DFT results

r2SCAN+rVV10 run on monoclinic rubidium bismuth tungsten oxide RbBiW2O8 (space group C2/c, #15) finished: volume = 14 A^3/atom
PBEsol run on tetragonal BAsO4 (space group I-4, #82), on the lattice of BPO4 finished: calculated band gap = 4.5 eV
Boltzmann equation in PET-MAD, on a structure that the potential relaxed and DFT didn't run on orthorhombic intermetallic Cs3AuSn4 (space group Pmmn, #59), temperature: 300 finished: coherence fraction κC/κL at 300 K (MLIP, BTE) = 16 %, τ_4ph⁻¹/τ_tot⁻¹ for heat-carrying phonons at T = 300 K (machine-learned potential, Boltzmann equation) = 16 %, MLIP-BTE mean free path Λ50 at 50% thermal conductivity accumulation at 300 K = 11.8 nm
r2SCAN+rVV10, from the Fermi surface run on Fe3Pt2Ga (space group Cmmm) finished: mean free-carrier plasma frequency ωpl = 5.07 eV
r2SCAN+rVV10 run on spinel MgIn2S4 finished: mass density = 4.07 g/cm^3, E_compound − E_competing phases = -10 meV/atom, cohesive energy = 3.83 eV/atom; vs observed: density = 4.132 g/cm³ (spinel, X-ray density)
PBEsol, quasi-harmonic to first order run on cubic tantalum nickel silicide Ta6Ni16Si7 (space group Fm-3m, #225) finished: αL (directional mean, 300 K, PBEsol) = 8.4 ×10⁻⁶ K⁻¹, average αL (PBEsol, 300–1000 K) = 9.2 ×10⁻⁶ K⁻¹, PBEsol Grüneisen parameter γ at 300 K = 1.94, (∂P/∂T)_V at 300 K from PBEsol = 6.13 MPa/K
PBEsol run on cubic intermetallic TiWTaAl (space group F-43m, #216), on the lattice of TiWMoAl finished: mean nearest-neighbour (NN) spacing = 2.708 Å, ⟨dNN⟩ (Ta site, 8-fold coordination) = 2.708 Å
r2SCAN run on hexagonal ytterbium copper silicide YbCuSi (space group P6_3/mmc, #194) finished: volume = 19 A^3/atom; vs observed: volume = 17.60 Å³/atom (diffraction)
r2SCAN run on trigonal lithium hafnium selenide LiHfSe2 (space group P-3m1, #164) finished: formation energy from the elements = -1.5 eV/atom
r2SCAN+U run on rhombohedral SrCo(BO3)2 (space group R-3, #148) finished: mass density = 4.10 g/cm^3, E_compound − E_competing phases = 105 meV/atom
PBEsol run on cubic cobalt germanide CoGe (space group Pm-3m, #221) finished: compression modulus = 174 GPa
r2SCAN+rVV10 run on orthorhombic rubidium sodium telluride RbNaTe (space group Pnma, #62) finished: net spin moment = 0.0 Bohr magnetons per atom
r2SCAN run on monoclinic strontium lanthanum bromide SrLaBr5 (space group P2_1/c, #14) finished: mass density = 4.64 g/cm^3, E_compound − E_competing phases = 21 meV/atom, cohesive energy = 4.10 eV/atom
r2SCAN run on trigonal Rb3BrF2 (space group P-3m1, #164) finished: formation energy from the elements = -2.5 eV/atom
r2SCAN run on orthorhombic scandium fluoride ScF3 (space group Pnma, #62) finished: formation energy from the elements = -4.2 eV/atom; vs observed: ScF3 (Pm-3m): formation enthalpy = -4.2214 eV/atom (298 K)
DD-r2SCANH with spin-orbit coupling run on cubic lithium gallium rhodium oxide LiGaRh4O8 (space group F-43m, #216) finished: calculated band gap = 2.7 eV